O₉Se₃Y₂ (P-1, No. 2) | r2SCAN shifted to the HSE06 gap | refractive index n (λ → ∞) 1.83 | electronic contribution to the dielectric constant 3.36 | refractive index n (λ = 589 nm) 1.86 | long-wavelength Δn 0.128 | optical anisotropy Δn (589 nm) 0.137 | Abbe's number 40
Se₂SrTe (Pm, No. 6) | r2SCAN+rVV10 | elastic stiffness constant C44 32.5 GPa | elastic stiffness constant C55 8.4 GPa | elastic stiffness constant C66 20.4 GPa | elastic stiffness constant C15 0.3 GPa | elastic stiffness constant C25 0.6 GPa | elastic stiffness constant C35 1.4 GPa
BaHgSe2 (Pmc21) | r2SCANh | lattice parameter a 4.400 Å | b-axis length 15.029 Å | cell length c 7.678 Å; vs measured: a = 4.358, b = 14.881, c = 7.59 Å (153 K, diffraction, on the paper's own axes)
Ga₄MgRh₂ (P4₂/mnm, No. 136) | r2SCAN | CIELAB lightness L* 74 | a* 0.00 | CIE b* -5 | C* 5
O₂SrZn (10-10) surface (P3₁21, No. 152), 16.3 Å thick layer | HISS (remark: doubtful: it includes the strain energy of another functional's geometry) | E_surf 1.02 J m-2
In3AlF6 (Fmmm) | r2SCAN with spin–orbit coupling (remark: The undoped crystal's own electrons and holes change the coefficient by 10 μV/K or more up to 10¹⁸ per cm³ at 900 K, and the second set's often at heavier doping and lower temperature too. Those values hang on the gap, and on giving electrons and holes the same relaxation time. r2SCAN usually makes a gap too narrow. HSE06 gives these bands a gap of 1.75 eV) | undoped Seebeck coefficient at 900 K in the density-of-states scattering model -188 μV/K
CdZn3S4 (P-43m), at 600 K | r2SCAN | median phonon mean free path for heat conduction 97 nm | median heat-carrier speed 2.6 km/s | τ_median of heat-conducting phonons 34 ps
CrNbZr (Imma, No. 74) | r2SCAN with spin–orbit coupling | orbital moment μL of Cr for spins parallel to the c axis -0.030 μ_B | orbital magnetic moment of chromium with spins along the b axis -0.033 μ_B
TaW₃ (P4/mmm, No. 123) | r2SCAN | lattice parameter a 4.518 Å | cell length c 3.195 Å
AsBa₆NSb₂ (P2₁/c, No. 14) | r2SCAN+rVV10 | 4s-projected electron count per As site in the occupied bands 1.8 | barycentre of the filled part of the As 4s band referenced to the valence band edge Ev -8.71 eV | 4p-projected electron count per As site in the occupied bands 4.9 | barycentre of the filled part of the As 4p band referenced to the valence band edge Ev -0.80 eV | 2p-projected electron count per N site in the occupied bands 4.8 | barycentre of the filled part of the N 2p band referenced to the valence band edge Ev -0.90 eV
I₄KLiMn (I-4, No. 82) | HSE06 | largest magnitude of the magnetisation integrated over one Mn-centred atomic sphere 4.56 μ_B
Cu₂O (P2₁/m, No. 11) | r2SCAN | Cu 3d projected DOS at the Fermi level (states/eV per Cu atom) 0.012 | O 2p projected DOS at the Fermi level (states/eV per O atom) 0.009
LaMo₆Se₈ (10-11) surface (R-3, No. 148), outermost layer half a plane of La, subsurface Se | r2SCAN | E_surf 0.53 J m-2
Co₅P₄Ti₃ (Pm, No. 6) | r2SCAN | average Ti Bader charge 1.46 e | average Co Bader charge -0.03 e | average P Bader charge -1.07 e
InTa₀.₁Nb₀.₉O₄ (P2/c, No. 13), random-alloy phase | HSE06 | calculated Eg 4.84 eV
GaRh₂SbTa₂ (I-42d, No. 122) | r2SCAN with spin–orbit coupling (remark: The undoped crystal's own electrons and holes change the coefficient by 10 μV/K or more up to 10¹⁹ per cm³ at 900 K, and the second set's often at heavier doping and lower temperature too. Those values, of which some even have their sign reversed, hang on the gap, and on giving electrons and holes the same relaxation time. HSE06 gives these bands a gap of 1.27 eV) | intrinsic σ/τ along the a axis at 600 K 0.0015 ×10¹⁸ per Ω m s | intrinsic σ/τ along the a axis at 900 K 0.056 ×10¹⁸ per Ω m s | intrinsic c-axis conductivity normalised by the relaxation time τ at 600 K 0.00074 ×10¹⁸ per Ω m s | intrinsic c-axis conductivity normalised by the relaxation time τ at 900 K 0.030 ×10¹⁸ per Ω m s
NbTi₅ (Amm2, No. 38) | PBEsol | heat of formation 0.05 eV per atom
GaMg₂Pd₂ (Immm, No. 71) | r2SCAN | closest Pd–Ga contact distance 2.48 Å | closest Mg–Pd contact distance 2.76 Å
MnO₅Si₂ (C2/c, No. 15) | r2SCAN+U | Néel point 6.6 K | T_MFA 11 K | Weiss temperature θW -13 K | bandwidth of the spin-wave dispersion 1.1 meV | maximum spin-wave velocity 0.50 km/s | lowest spin-wave speed c_min 0.31 km/s
Hf₂O₇Y₂ (C2/m, No. 12) | PBEsol | heat of formation -3.51 eV per atom
Ge3Si5 (P-4m2), +3.6% biaxial strain in the (110) plane | TASK | calculated minimum direct band gap 1.070 eV
Ta2WNb2C5 (P3m1) | PBEsol (remark: doubtful) | c-axis resistivity due to electron-phonon scattering at 300 K 141.9 uOhm cm
Np₄PuS₅ (I4/m, No. 87) | r2SCAN | density of states at the Fermi energy including spin-orbit interaction 0.76 per eV per atom
CdO₂Zn (Pna2₁, No. 33), holes in the valence band | r2SCAN with spin–orbit coupling (remark: The undoped crystal's own electrons and holes change the coefficient by 10 μV/K or more up to 10¹⁹ per cm³ at 600 K and up to 10²⁰ at 900 K, and the second set's often at heavier doping and lower temperature too. Those values, of which some even have their sign reversed, hang on the gap, and on giving electrons and holes the same relaxation time. r2SCAN usually makes a gap too narrow. HSE06 gives these bands a gap of 1.59 eV) | Seebeck coefficient at 600 K and a carrier concentration of 1e+18 cm⁻³ 20 μV/K | Seebeck coefficient at 600 K and a carrier concentration of 1e+19 cm⁻³ 515 μV/K | Seebeck coefficient at 600 K and a carrier concentration of 1e+20 cm⁻³ 340 μV/K | Seebeck coefficient at 600 K and a carrier concentration of 1e+21 cm⁻³ 164 μV/K